[vdW-DF2] CoPS3 in C2/m: spin moment of Co = 1.00 μB; vs measured: ordered moment = 3.5 μB (monoclinic layered, single crystal, for Co, 10 K, single-crystal neutron diffraction)